Simulation summary

Within TPSS, WPd3 in Pm-3n is found to have a DOS within ~0.2 eV of E_F of 0.364 states/eV per atom.

Within AM05, Cu5Sn in R32 (at the lattice parameters of Cu5Ge) is found to have a DOS within ~0.2 eV of E_F of 0.265 states/eV per atom.

LaAg3Si2 in Cmmm was studied in DFT (r2SCAN), where its DOS within ~0.2 eV of E_F equals 0.353 states/eV per atom, its free-carrier plasma energy averaged over all directions equals 5.454 eV and its bulk resistivity × MFP, directional mean equals 13.57 10⁻¹⁶ Ω m².

Ag2MoBr6 in R-3 was studied in DFT (LDA), where its DOS within ~0.2 eV of E_F equals 0.525 states/eV per atom, its degree of spin polarisation around E_F equals 99.81 % and its largest atomic spin magnetic moment equals 1.730 Bohr magnetons.

Ta3Ru4Cu in Pmmm (+1% uniaxial strain along [001]) was studied in DFT (r2SCAN), where its DOS within ~0.2 eV of E_F equals 0.291 states/eV per atom, its strain energy equals 1.097 meV/atom and its uniaxial stress σ (positive in tension) equals 2.545 GPa.

ordered ScTe0.5Se0.5 in P63/mmc was studied in DFT (PBEsol), where its DOS within ~0.2 eV of E_F equals 0.373 states/eV per atom, its Voigt–Reuss–Hill shear modulus equals 44.53 GPa, its Hill Young's modulus E_H equals 113.2 GPa, its elastic stiffness constant C11 equals 119.8 GPa, its elastic stiffness constant C12 equals 57.39 GPa and its elastic stiffness constant C13 equals 63.62 GPa.

Within DFT (PBEsol), V7Ni in I4/mmm is found to have a DOS within ~0.2 eV of E_F of 0.959 states/eV per atom, a Voigt–Reuss–Hill shear modulus of 68.03 GPa, a Hill Young's modulus E_H of 183.8 GPa, an elastic stiffness constant C11 of 293.1 GPa, an elastic stiffness constant C12 of 173.3 GPa and an elastic stiffness constant C13 of 150.5 GPa.

Within hybrid DFT (HSE06), Sr2Ca4La in P3m1 is found to have a DOS within ~0.2 eV of E_F of 1.101 states/eV per atom.

As measured, unstrained BaMnGe (P4/nmm) has an ordered moment of 3.7 μB (for Mn, by neutron diffraction). Within r2SCAN+rVV10, BaMnGe in P4/nmm (-2% biaxial strain in the (100) plane) is found to have a DOS within ~0.2 eV of E_F of 0.575 states/eV per atom, a degree of spin polarisation around E_F of -1.83 %, a largest atomic spin magnetic moment of 4.088 Bohr magnetons, a strain energy of 4.340 meV/atom and a mean biaxial stress (tension positive) of -1.157 GPa.

Within hybrid DFT (HSE06), Ta2MoCo9(0001) surface in P-3m1 (12.4 Å thick film) is found to have a DOS within ~0.2 eV of E_F of 0.475 states/eV per atom.

Within DFT (PBEsol), MnTaNb in P3m1 is found to have a DOS within ~0.2 eV of E_F of 0.737 states/eV per atom, a Fermi-surface average of v_F of 4.439 10⁵ m/s, a Voigt–Reuss–Hill shear modulus of 77.13 GPa, a Hill Young's modulus E_H of 206.8 GPa, an elastic stiffness constant C11 of 318.4 GPa and an elastic stiffness constant C12 of 183.4 GPa.

TiV2Si6 in C222 was studied in DFT (r2SCAN), where its DOS within ~0.2 eV of E_F equals 0.312 states/eV per atom.